[DFT (PBE)] LiVF3 [R-3c]: largest local moment = 2.26 Bohr magnetons, net magnetization = 0.60 T, E(lowest non-FM order) − E(FM) = 2 meV per magnetic atom
[r2SCAN+U] MgNiSiO4 [Imma, #74]: largest local moment = 1.69 Bohr magnetons, net magnetization = 0.00 T, E(lowest non-FM order) − E(FM) = -7 meV per magnetic atom
[r2SCAN meta-GGA] Ca(O2)2 [C2/m] (remark: the magnetic order is undecided): largest local moment = 0.34 Bohr magnetons, net magnetization = 0.36 T, magnitude of the spin polarisation of the Fermi-level density of states = 100 %, E(lowest non-FM order) − E(FM) = 3 meV per magnetic atom
[DFT (PBE)] Fe2B [Pnnm, #58]: largest local moment = 1.87 Bohr magnetons, net magnetization = 1.45 T, magnitude of the spin polarisation of the Fermi-level density of states = 49 %, E(lowest non-FM order) − E(FM) = 108 meV per magnetic atom [lab value: Fe2B (I4/mcm): saturation magnetisation 1.51 T (293 K); Fe2B (tetragonal CuAl2-type, I4/mcm): ordered moment 1.9 μB (for Fe)]
[r2SCAN meta-GGA] Ba4ZnRuO8 [C2/m, #12]: largest local moment = 1.35 Bohr magnetons, net magnetization = 0.00 T, magnitude of the spin polarisation of the Fermi-level density of states = 0.0 %, E(lowest non-FM order) − E(FM) = -33 meV per magnetic atom
[r2SCAN+U] Sr2NiPoO6 [Fm-3m, #225]: largest local moment = 1.61 Bohr magnetons, net magnetization = 0.00 T, E(lowest non-FM order) − E(FM) = -100 meV per magnetic atom
[r2SCAN+U] MnVWO6 [P42nm] (remark: the magnetic order is undecided): largest local moment = 4.02 Bohr magnetons, net magnetization = 0.72 T, E(lowest non-FM order) − E(FM) = 0.0 meV per magnetic atom
[r2SCAN+rVV10] K2IrBr6 [I4/m]: largest local moment = 0.48 Bohr magnetons, net magnetization = 0.00 T, E(lowest non-FM order) − E(FM) = -21 meV per magnetic atom
[HSE06 hybrid DFT] K4NiO4 [I-4, #82]: largest local moment = 1.20 Bohr magnetons, net magnetization = 0.14 T
[r2SCAN+U] NaUWO6 [P21, #4]: largest local moment = 0.87 Bohr magnetons, net magnetization = 0.00 T, E(lowest non-FM order) − E(FM) = -1 meV per magnetic atom
[r2SCAN+U+rVV10] Mn(BF4)F [Cmc21]: largest local moment = 4.17 Bohr magnetons, net magnetization = 0.00 T, E(lowest non-FM order) − E(FM) = -4 meV per magnetic atom
[DFT-LDA] NbMnAs [Pnma, #62] (remark: the magnetic order is undecided): largest local moment = 0.92 Bohr magnetons, net magnetization = 0.26 T, magnitude of the spin polarisation of the Fermi-level density of states = 53 %, E(lowest non-FM order) − E(FM) = 4 meV per magnetic atom
[r2SCAN meta-GGA] ScZr2NbGa2 [P-3m1]: largest local moment = 0.46 Bohr magnetons, net magnetization = 0.00 T, magnitude of the spin polarisation of the Fermi-level density of states = 0.0 %, E(lowest non-FM order) − E(FM) = -28.6 meV per magnetic atom
[r2SCAN+rVV10] Gd2SnI2 [P-3m1, #164]: largest local moment = 7.10 Bohr magnetons, net magnetization = 0.00 T, E(lowest non-FM order) − E(FM) = -16 meV per magnetic atom
[r2SCAN+U] Na2NiOsO6 [P21/c]: largest local moment = 1.68 Bohr magnetons, net magnetization = 0.00 T, E(lowest non-FM order) − E(FM) = -33 meV per magnetic atom
[r2SCAN meta-GGA] KBaMn4P4 [P4/mmm, #123]: largest local moment = 3.56 Bohr magnetons, net magnetization = 0.00 T, magnitude of the spin polarisation of the Fermi-level density of states = 0.0 %, E(lowest non-FM order) − E(FM) = -400.1 meV per magnetic atom